{"compound": "CuTi", "space_group": "No. 62", "method": "PET-OMAD-S (machine-learned potential)", "lowest Γ-point phonon frequency excluding acoustic modes (imaginary reported as negative) [cm-1]": 35.58, "directionally averaged linear coefficient of thermal expansion (CTE) at room temperature [×10⁻⁶ K⁻¹]": 12.99, "mode-averaged Grüneisen parameter at room temperature": 1.752, "isobaric heat capacity at room temperature [J/(mol K)]": 47.60, "entropy S at T = 298.15 K [J/(mol K)]": 62.92}
{"compound": "alpha-tantalum metal (Ta)", "method": "PET-OMAD-S (machine-learned potential)", "directionally averaged linear coefficient of thermal expansion (CTE) at room temperature [×10⁻⁶ K⁻¹]": 7.908, "mode-averaged Grüneisen parameter at room temperature": 1.839, "isobaric heat capacity at room temperature [J/(mol K)]": 24.66, "entropy S at T = 298.15 K [J/(mol K)]": 43.36, "experiment": "linear thermal expansion coefficient 6.5 10⁻⁶/K (300 K, experiment column), Grüneisen parameter 1.75 (from cV/beta extrapolated to 0 K), heat capacity 25.3 J/(mol K) (bcc, 298 K), standard entropy 41.5 J/(mol K) (298 K)"}
{"compound": "CdPd2Ca2", "space_group": "No. 71", "method": "GGA-PBEsol", "lowest Γ-point phonon frequency excluding acoustic modes (imaginary reported as negative) [cm-1]": 72.93, "directionally averaged linear coefficient of thermal expansion (CTE) at room temperature [×10⁻⁶ K⁻¹]": 14.05, "mode-averaged Grüneisen parameter at room temperature": 1.500, "isobaric heat capacity at room temperature [J/(mol K)]": 124.30, "entropy S at T = 298.15 K [J/(mol K)]": 201.55}
{"compound": "Li4TiAl2", "space_group": "I4/mmm", "method": "PBEsol, harmonic", "ratio of upper to lower edge frequency of the lowest phonon band gap (PBEsol, 1 if no gap)": 1, "harmonic ZPVE at the GGA-PBEsol level [meV per atom]": 47.1, "vibrational contribution to the entropy at T = 298 K from DFT-PBEsol [J/(mol K)]": 162.4, "constant-volume heat capacity at 298 K (PBEsol, harmonic approximation) [J/(mol K)]": 153.3}
{"compound": "LiTlO2", "space_group": "I41/amd", "method": "r2SCAN, harmonic, at constant volume", "harmonic phonon specific heat C_ph at 298 K using the r2SCAN functional [J/(mol K)]": 87.2}
{"compound": "CdLi2SiS4", "space_group": "No. 82", "method": "a learned potential, harmonic, on a structure that the potential relaxed and DFT didn't", "upper-to-lower edge frequency ratio of the lowest phonon band gap (machine-learning potential, 1 if no gap)": 1.22, "MLIP zero-point energy E_ZPE [meV per atom]": 51.2, "vibrational entropy at 298 K by a learned potential [J/(mol K)]": 200.8}
{"compound": "HfNaCsF6", "space_group": "No. 216", "method": "a learned potential, harmonic, at constant volume, on a structure that the potential relaxed and DFT didn't", "harmonic heat capacity at 298 K by a learned potential [J/(mol K)]": 197.1}
{"compound": "Mg4Ba2SbAs3", "space_group": "No. 8", "method": "GGA-PBEsol", "directionally averaged linear coefficient of thermal expansion (CTE) at room temperature [×10⁻⁶ K⁻¹]": 12.89, "mode-averaged Grüneisen parameter at room temperature": 1.257, "isobaric heat capacity at room temperature [J/(mol K)]": 239.6, "entropy S at T = 298.15 K [J/(mol K)]": 358.2}
{"compound": "B2 PdBe", "method": "DFT-LDA", "directionally averaged linear coefficient of thermal expansion (CTE) at room temperature [×10⁻⁶ K⁻¹]": 10.35, "mode-averaged Grüneisen parameter at room temperature": 1.944, "isobaric heat capacity at room temperature [J/(mol K)]": 43.40, "entropy S at T = 298.15 K [J/(mol K)]": 47.30}
{"compound": "YCo2B2", "space_group": "I4/mmm", "method": "GGA-PBEsol", "lowest Γ-point phonon frequency excluding acoustic modes (imaginary reported as negative) [cm-1]": 168.3, "directionally averaged linear coefficient of thermal expansion (CTE) at room temperature [×10⁻⁶ K⁻¹]": 6.884, "mode-averaged Grüneisen parameter at room temperature": 1.062, "isobaric heat capacity at room temperature [J/(mol K)]": 98.50, "entropy S at T = 298.15 K [J/(mol K)]": 97.10}
{"compound": "HfHgZn", "space_group": "P63/mmc", "method": "PBEsol, harmonic", "ratio of upper to lower edge frequency of the lowest phonon band gap (PBEsol, 1 if no gap)": 1.17, "harmonic ZPVE at the GGA-PBEsol level [meV per atom]": 20.6, "vibrational contribution to the entropy at T = 298 K from DFT-PBEsol [J/(mol K)]": 131.7}
{"compound": "α-Ti", "space_group": "P63/mmc", "method": "PET-OMAD-S (machine-learned potential)", "lowest Γ-point phonon frequency excluding acoustic modes (imaginary reported as negative) [cm-1]": 135.9, "directionally averaged linear coefficient of thermal expansion (CTE) at room temperature [×10⁻⁶ K⁻¹]": 3.937, "mode-averaged Grüneisen parameter at room temperature": 0.555, "isobaric heat capacity at room temperature [J/(mol K)]": 23.33, "entropy S at T = 298.15 K [J/(mol K)]": 30.18, "experiment": "linear thermal expansion coefficient 8.6 10⁻⁶/K (α, 293 K), Grüneisen parameter 1.18 (at normal volume (V/V0 = 1)), heat capacity 25 J/(mol K) (hcp, 300 K), standard entropy 30.63 J/(mol K) (α, 298 K)"}